Calculated properties

SrMgCu2Si2 (P-3m1); r²SCAN+rVV10; mean atomic volume: 18.1 Å3/atom
rhombohedral As₂Te₂Se (R3̄m); vdW-DF3-opt2; mean atomic volume: 26.5 Å3/atom
orthorhombic OsYB₂ (Pnma); r2SCAN; mean atomic volume: 12.4 Å3/atom
triclinic C₃H₃N₃S₃ (P1̄), at 1 GPa; r²SCAN+D3(BJ); mean atomic volume: 12.6 Å3/atom; vs observed: C3H3N3S3 (P-1) at ambient pressure: volume 13.54 Å³/atom (173 K, diffraction)
triclinic IrPdSe₆ (P1̄); r²SCAN+rVV10; mean atomic volume: 23.1 Å3/atom
monoclinic PuInCs₂Cl₆ (P2₁/c); r²SCAN+U; mean atomic volume: 36.7 Å3/atom
Sr3Hg2P4 (C2/m), +1% biaxial strain in the (010) plane; PBEsol; mean atomic volume: 24.3 Å3/atom
hcp Tc; RPBE; mean atomic volume: 14.6 Å3/atom; vs observed: volume 14.30 Å³/atom (diffraction)
monoclinic Ba₂CuB₂O₆ (C2/m); r2SCAN; mean atomic volume: 13.7 Å3/atom; vs observed: Ba2CuB2O6 (Pnma): volume 14.30 Å³/atom (diffraction)
trigonal RhPtMnO₆ (P3̄1c); r2SCAN; mean atomic volume: 9.9 Å3/atom
monoclinic Ga₂Ba₃Sb₄ (C2/m); r²SCAN+rVV10; mean atomic volume: 34.4 Å3/atom
rhombohedral NF₇C (R3m); r²SCAN+rVV10; mean atomic volume: 13.9 Å3/atom
SrMgCu (C2/m); r2SCAN; mean atomic volume: 27.1 Å3/atom
Na2SrThF8 (I-4m2); r2SCAN; mean atomic volume: 14.8 Å3/atom
triclinic Mg₂CuAs₂O₈ (P1̄); r2SCAN; mean atomic volume: 11.9 Å3/atom
cubic InPdAgSc (F4̄3m); r²SCAN+rVV10; mean atomic volume: 18.0 Å3/atom